First-principles data

Formula & Space group & System & experiment & Theory & Result \\
\hline
MnCrSi2N4 & P21 & - & - & r²SCAN+rVV10 & density 4.32 g cm⁻³; signed distance to the hull of all other phases (positive above) 116 meV per atom; cohesive energy (E$_{coh}$) 5.49 eV atom⁻¹ \\
Li2La & Fd-3m & - & - & r2SCAN & density 3.17 g cm⁻³; cohesive energy (E$_{coh}$) 2.26 eV atom⁻¹ \\
Ir2 Ru1 Sn2 Ti2 & R3m, no. 160 & - & - & PBE & net magnetic moment μ 0.00 Bohr magnetons per atom \\
B1 Ba3 O3 P1 & P6$_{3}$/mmc, no. 194 & - & - & r2SCAN & enthalpy of formation -2.50 eV atom⁻¹ \\
A-type Y2O3 & P-3m1 & - & Y2O3 (Ia-3): volume = 14.89 Å³/atom (diffraction) & PBE & mean atomic volume 13.8 Å^3/atom \\
Au2 Ba1 K1 & Fm-3m, no. 225 & wavelength: 633, thickness: 10 & - & PBEsol, from the optical spectrum & Drude plasma frequency 3.98 eV \\
Mn1 P1 Ti1 & P-62m, no. 189 & - & - & r2SCAN & density 5.74 g cm⁻³; signed distance to the hull of all other phases (positive above) 34 meV per atom; cohesive energy (E$_{coh}$) 4.79 eV atom⁻¹; N(E$_{F}$) 0.49 per eV per atom \\
Ag1 Al2 Ti1 & P4/mmm, no. 123 & - & - & PBE & electronic density of states near the Fermi level (within about 0.2 eV) 0.487 states/eV per atom; average electron speed at the Fermi level 4.532 10⁵ m/s \\
Al1 Sb1 Te1 & C2/m, no. 12 & - & - & r²SCANh & net magnetic moment μ 0.00 Bohr magnetons per atom \\
Au1 F1 Sr1 Te1 & Cmme, no. 67 & - & - & r²SCAN+rVV10 & net magnetic moment μ 0.00 Bohr magnetons per atom \\
Ag1 Al2 Li1 S4 & I-4, no. 82 & - & - & PBE & calculated smallest valence-to-conduction band separation at the same k-point 2.85 eV \\
Na1 O6 Si2 V1 & Pbcn, no. 60 & - & - & r²SCAN+U & enthalpy of formation -2.86 eV atom⁻¹ \\
Cu1 O6 Ta2 & Immm, no. 71 & - & - & PBE & density 7.92 g cm⁻³; signed distance to the hull of all other phases (positive above) 41 meV per atom; cohesive energy (E$_{coh}$) 6.57 eV atom⁻¹ \\
S1 Te2 Zn3 & I-4m2, no. 119 & - & - & PBEsol+D3 & lowest zone-center optical phonon frequency (negative if imaginary) 44.30 cm-1 \\
F9 P1 Pb2 & P321, no. 150 & - & - & r²SCAN+rVV10 & enthalpy of formation -2.73 eV atom⁻¹ \\
hexagonal MoP & - & uniaxial strain ∥ [0001]: +1.6% & - & PW91 & electronic density of states near the Fermi level (within about 0.2 eV) 0.397 states/eV per atom; average electron speed at the Fermi level 6.105 10⁵ m/s; total energy per atom referenced to zero strain 4.342 meV per atom; σ$_{uniaxial}$ (tensile > 0) 5.743 GPa \\
C3 N1 U2 & C2/m, no. 12 & - & - & r2SCAN & net magnetic moment μ 0.00 Bohr magnetons per atom \\
EuBO3 & R3m & - & - & r²SCAN+rVV10 & enthalpy of formation -2.94 eV atom⁻¹ \\
Ba1 F1 Mn1 Sb1 & P4/nmm, no. 129 & - & - & HSE06 & calculated energy gap 1.55 eV \\
Ge1 I1 K1 O6 & P312, no. 149 & - & - & r2SCAN & electronic part of the relative permittivity (ε$_{el}$) 2.90; min. optical phonon freq. (Γ point) 108 cm-1; highest Γ-point phonon frequency including LO–TO splitting 748 cm-1; average frequency of the IR-active modes 199 cm-1 \\
Y2Fe6Co9Ni2 & R-3m & - & - & r2SCAN & density 7.83 g cm⁻³; cohesive energy (E$_{coh}$) 4.71 eV atom⁻¹; N(E$_{F}$) 0.83 per eV per atom \\
Ge1 Ru3 V4 & Im-3m, no. 229 & - & - & r2SCAN & enthalpy of formation -0.22 eV atom⁻¹ \\
Ca1 Hf1 O6 Sr3 & R-3c, no. 167 & - & - & r2SCAN & enthalpy of formation -3.28 eV atom⁻¹ \\
La2 O2 Te1 & I4/mmm, no. 139 & biaxial ε$_{∥}$ = +4.5%, (001) plane & unstrained La2 O2 Te1 (I4/mmm): volume = 22.26 Å³/atom (diffraction) & PET-OMAD-S (machine-learned potential) & mean atomic volume 22.1 Å^3/atom \\
α-Ti & P6$_{3}$/mmc, no. 194 & - & - & r2SCAN & basal-plane resistivity scaling figure of merit (ρ$_{0λ}$) 13.07 10⁻¹⁶ Ω m²; ρλ along the c-axis 10.47 10⁻¹⁶ Ω m² \\
HfSi2N4 & P21/m & - & - & PBEsol & average nearest-neighbor distance around Hf (CN = 4) 2.042 Å \\
MgB2H2 & P-3m1 & - & - & PBE & calculated smallest valence-to-conduction band separation at the same k-point 2.42 eV \\
K2 O3 Pb1 & Cmc2$_{1}$, no. 36 & - & - & HSE06+D3 & calculated energy gap 2.91 eV \\
Mo2 S3 Se3 W1 & Cm, no. 8 & ultrathin sheet, number of layers: 1 & - & PBE+D3(BJ) & cleaving energy 0.53 J/m^2 \\
Ca1 Cr1 O4 Rh1 & P2$_{1}$/m, no. 11 & - & - & r²SCAN+U & ferromagnetic stabilization energy at fixed geometry -27.7 meV per magnetic atom; change in the magnetic energy difference (antiparallel minus parallel) per 1% volume increase 2.11 meV per magnetic atom; relative volume excess of the ferromagnetic state over the antiparallel spin state 0.28 %; ratio of magnetic moment magnitudes, parallel to antiparallel spin order 1.01; percentage loss of antiferromagnetic stabilisation energy (vs FM) under 1% tensile volumetric strain 7.6 %; energy difference E$_{FM}$ − E$_{AFM}$ at the same geometry 28 meV per magnetic atom \\
2H-SiC & P63mc & N substituting for C, 5.56% N & undoped SiC (2H, P63mc): band gap = 3.2 eV & PBEsol & calculated widest DOS gap near the Fermi level E$_{F}$ 2.248 eV; calculated energy of the lowest unoccupied state relative to the highest occupied state 0.000 eV \\
PtO2 & P63mc & sheet, 1 layer & - & MACE-MPA-0+D3(BJ) (machine-learned potential) & cleaving energy 0.67 J/m^2 \\